Computed values

Q: What does r2SCAN meta-GGA give for HfNi6Ga6 [Immm]?
A: The net magnetic moment μ is 0.09 μB per atom.

Task: estimate the r²SCAN+U result for Ca₂MoO₆Y [P2₁/c].
Answer: net magnetic moment μ 0.10 μB per atom

Task: estimate the r2SCAN meta-GGA result for FeHf₂Zn₃ [R-3m].
Answer: net magnetic moment μ 0.00 μB per atom

Task: estimate the r²SCAN+rVV10 result for CCl₂Mo₂ [P-3m1].
Answer: net magnetic moment μ 0.00 μB per atom

Q: What does r²SCAN+rVV10 give for Pt₃S₂ [Pmmm]?
A: The net magnetic moment μ is 0.00 μB per atom.

Q: What does r²SCAN+SOC give for L10 CoPt ([100]–[001] shear strain: +3.38%)?
A: The net magnetic moment μ is 1.21 μB per atom.
When unstrained CoPt (P4/mmm) is measured, the net moment is 1.2 μB/atom.

Q: What does r2SCAN meta-GGA give for N₈Ti₃Y₅ [R-3m]?
A: The net magnetic moment μ is 0.00 μB per atom.

Task: estimate the r²SCAN+U result for Mn₅O₂₄P₆Sb [P1].
Answer: net magnetic moment μ 0.17 μB per atom

Q: What does r²SCAN+rVV10 give for C₃Lu₂Y₂ [I2₁3]?
A: The net magnetic moment μ is 0.00 μB per atom.

Task: estimate the r²SCAN+rVV10 result for antimonselite (diantimony triselenide).
Answer: net magnetic moment μ 0.00 μB per atom

Task: estimate the r²SCAN+rVV10 result for strontium dihydroxide (Sr(OH)₂) [Pnma].
Answer: net magnetic moment μ 0.00 μB per atom

Q: What does r2SCAN meta-GGA give for Ca₆O₈Ru [Fm-3m]?
A: The net magnetic moment μ is 0.00 μB per atom.